At the r2SCAN+U level, MnAgF₆ (P1̄) shows a computed least direct gap of 0.66 eV.
At the HSE06 level, K5HF4 (C2/m) shows a computed least direct gap of 5.88 eV and a computed band gap with spin-orbit coupling of 5.35 eV.
At the r²SCAN level, defect chalcopyrite manganese thiogallate shows a computed least direct gap of 2.61 eV. When it is measured, the band gap is 3.47 eV (single crystal, in the basal plane, spectroscopic ellipsometry).
According to HSE06, BaP₄O₁₁ (P2₁/c) has a computed least direct gap of 7.14 eV and a computed band gap with spin-orbit coupling of 7.11 eV.
At the HSE06 level, VYS₄ (P1̄) shows a computed least direct gap of 2.37 eV and a computed band gap with spin-orbit coupling of 2.22 eV.
At the HSE06 level, MgBeGeB5 (Cmce) shows a computed least direct gap of 2.19 eV.
According to HSE06, NaBaLaCl6 (P-31c) has a computed least direct gap of 6.69 eV and a computed band gap with spin-orbit coupling of 6.56 eV.
At the HSE06 level, Fe₂TlKBr₈ (P1̄) shows a computed least direct gap of 2.96 eV and a computed band gap with spin-orbit coupling of 2.90 eV.
At the an optimally tuned hybrid with spin-orbit coupling level, thallium vanadium sulfide (Tl₃VS₄) (I4̄3m) (after r2SCAN+rVV10 structural relaxation) shows a computed least direct gap of 2.76 eV. Measurements on it find a band gap of 1.8 eV.
According to HSE06, C₉H₁₈N₂O₃S (P1̄) has a computed least direct gap of 5.90 eV and a computed band gap with spin-orbit coupling of 5.88 eV.
At the HSE06 level, RhCu₂RbCl₈ (P3̄) shows a computed least direct gap of 1.86 eV.
According to HSE06, AlNaCs₂Cl₆ (Fm3̄m) has a computed least direct gap of 5.58 eV and a computed band gap with spin-orbit coupling of 5.56 eV.